DFT results

crystal, symmetry, case, experiment, functional, remark, result
N1 Nb1 Ti1, P4/nmm, -, -, vdW-DF-cx, -, average DOS within approximately ±0.2 eV of the Fermi level 0.522 states/eV per atom
BaLaZr2O5, P4/mmm, -, -, DFT-HSE06, -, average DOS within approximately ±0.2 eV of the Fermi level 0.131 states/eV per atom
SmSF, P4/nmm, -, -, mTASK, -, average DOS within approximately ±0.2 eV of the Fermi level 1.023 states/eV per atom; spin polarization near E_F 99.90 %; largest single-site spin moment (m_max) 5.103 μB
In5N2Sb3, Imm2, -, -, DFT-PBEsol, -, average DOS within approximately ±0.2 eV of the Fermi level 0.160 states/eV per atom
Al4 Ca1 Zn1, F-43m, in the unit cell of CaMgAl4, -, DFT-PBEsol, -, "average DOS within approximately ±0.2 eV of the Fermi level 0.476 states/eV per atom; orientationally averaged unscreened plasma frequency 6.054 eV; bulk resistivity × MFP, directional mean 11.33 10⁻¹⁶ Ω m²"
Ta2Au, I4/mcm, -, -, r2SCAN+SOC, -, average DOS within approximately ±0.2 eV of the Fermi level 0.692 states/eV per atom
C1 La6 N2, P-1, -, -, OFR2, -, average DOS within approximately ±0.2 eV of the Fermi level 0.871 states/eV per atom
Ru1 Ti3 Zn4, P4/mmm, -, -, r2SCAN+D3(BJ)-ATM, -, average DOS within approximately ±0.2 eV of the Fermi level 0.811 states/eV per atom
Fe5Pt3, I4/mmm, -, -, SCAN+rVV10, -, average DOS within approximately ±0.2 eV of the Fermi level 0.796 states/eV per atom; spin polarization near E_F -65.51 %; largest single-site spin moment (m_max) 3.153 μB
Ag3 Ba2 In6, P-62m, "(10-10) surface, 22.3 Å slab", -, HISS, doubtful, average DOS within approximately ±0.2 eV of the Fermi level 0.329 states/eV per atom
Hf2Nb3Te4, Cm, -, -, DFT-PBEsol, -, average DOS within approximately ±0.2 eV of the Fermi level 0.447 states/eV per atom
Sc1 Se3 Si1, Cmc21, -, -, DFT (LDA), -, average DOS within approximately ±0.2 eV of the Fermi level 0.216 states/eV per atom
GdFe2, Fd-3m, -, -, DFT-HSE06, not the ground state, average DOS within approximately ±0.2 eV of the Fermi level 0.644 states/eV per atom; spin polarization near E_F -52.90 %; largest single-site spin moment (m_max) 6.530 μB
Al1 Pd3, Cmmm, in the unit cell of Ni3Al, -, HSE03, -, average DOS within approximately ±0.2 eV of the Fermi level 0.270 states/eV per atom
Br5 Cl1 Cr1 Cs2, I4mm, (001) in-plane biaxial strain of +1.2%, -, AM05, -, average DOS within approximately ±0.2 eV of the Fermi level 1.050 states/eV per atom; spin polarization near E_F 73.53 %; largest single-site spin moment (m_max) 2.417 μB
Fe2 Ga1 Mn4 Sn1, Pmmm, -, -, DFT (LDA), -, average DOS within approximately ±0.2 eV of the Fermi level 0.948 states/eV per atom; spin polarization near E_F 26.00 %; largest single-site spin moment (m_max) 2.089 μB
La2CoGe, R3m, on the lattice of La2CoSi, -, DFT (LDA), -, average DOS within approximately ±0.2 eV of the Fermi level 1.076 states/eV per atom; mean Fermi velocity ⟨v_F⟩ 2.429 10⁵ m/s
Fe1 Pd2 Rh1, P4/mmm, -, -, v2-sregTM, -, average DOS within approximately ±0.2 eV of the Fermi level 0.775 states/eV per atom; mean Fermi velocity ⟨v_F⟩ 3.784 10⁵ m/s; spin polarization near E_F -7.84 %; largest single-site spin moment (m_max) 3.245 μB
Co1 Cr1 Si1 V1, F-43m, -, -, WC, -, average DOS within approximately ±0.2 eV of the Fermi level 0.370 states/eV per atom; mean Fermi velocity ⟨v_F⟩ 1.524 10⁵ m/s
MoAl2, P6422, -, -, optB86b-vdW, -, average DOS within approximately ±0.2 eV of the Fermi level 0.772 states/eV per atom
Cu1 Mn1 Zn6, P4/mmm, (001) in-plane biaxial strain of +1%, -, DFT-PBEsol, doubtful: it relaxed to a cell whose proportions differ from the given one's by over 8%, average DOS within approximately ±0.2 eV of the Fermi level 0.390 states/eV per atom; spin polarization near E_F -27.70 %; largest single-site spin moment (m_max) 2.934 μB; strain energy E_s 0.409 meV/atom; average in-plane stress (σ_xx + σ_yy)/2 (tensile > 0) 0.222 GPa
C1 Hf1 N1 Nb1, I-4m2, -, -, r2SCAN+SOC, -, average DOS within approximately ±0.2 eV of the Fermi level 0.267 states/eV per atom
ScInZr2B4, Cmmm, -, -, HISS, -, average DOS within approximately ±0.2 eV of the Fermi level 0.429 states/eV per atom
Si1 Zr1, Cmmm, in the unit cell of TiSi, -, DFT (LDA), -, average DOS within approximately ±0.2 eV of the Fermi level 0.318 states/eV per atom; mean Fermi velocity ⟨v_F⟩ 8.107 10⁵ m/s
Ir1 V9, C2/m, -, -, DFT-PBEsol, -, average DOS within approximately ±0.2 eV of the Fermi level 1.155 states/eV per atom
Al1 Fe1, Imma, -, Al1 Fe1 (Pm-3m): ordered moment = 0 μB (for Fe), DFT-PBEsol, -, average DOS within approximately ±0.2 eV of the Fermi level 0.832 states/eV per atom; mean Fermi velocity ⟨v_F⟩ 2.825 10⁵ m/s; spin polarization near E_F -33.29 %; largest single-site spin moment (m_max) 1.768 μB
ScFeGa5, P4/mmm, -, -, MS1, -, average DOS within approximately ±0.2 eV of the Fermi level 0.451 states/eV per atom
Ga5 N4 Sb1, R3m, (0001) in-plane biaxial strain of +1%, -, r2SCAN+rVV10, -, average DOS within approximately ±0.2 eV of the Fermi level 0.123 states/eV per atom; strain energy E_s 2.836 meV/atom; average in-plane stress (σ_xx + σ_yy)/2 (tensile > 0) 3.232 GPa
Rh3 V1, Pm-3m, -1.5% axial strain in the [111] direction, -, rev-vdW-DF2, -, average DOS within approximately ±0.2 eV of the Fermi level 0.605 states/eV per atom; mean Fermi velocity ⟨v_F⟩ 4.841 10⁵ m/s; strain energy E_s 4.829 meV/atom; stress along the uniaxial loading direction (positive for tension) -7.654 GPa
Bi1 In1, P4/nmm, -, -, DFT (LDA), -, average DOS within approximately ±0.2 eV of the Fermi level 0.268 states/eV per atom; mean Fermi velocity ⟨v_F⟩ 6.599 10⁵ m/s
IrIn6, P4/mmm, at 2 GPa, -, DFT-r2SCAN, doubtful, average DOS within approximately ±0.2 eV of the Fermi level 0.456 states/eV per atom
Sr5Ga, P4/mmm, on the lattice of Ca5Ga, -, DFT-r2SCAN, -, "average DOS within approximately ±0.2 eV of the Fermi level 0.931 states/eV per atom; orientationally averaged unscreened plasma frequency 2.169 eV; intraband plasma energy for polarisation parallel to the basal plane 2.520 eV; c-axis Drude plasma frequency 1.189 eV; bulk resistivity × MFP, directional mean 33.53 10⁻¹⁶ Ω m²; ab-plane ρ × λ 25.30 10⁻¹⁶ Ω m²"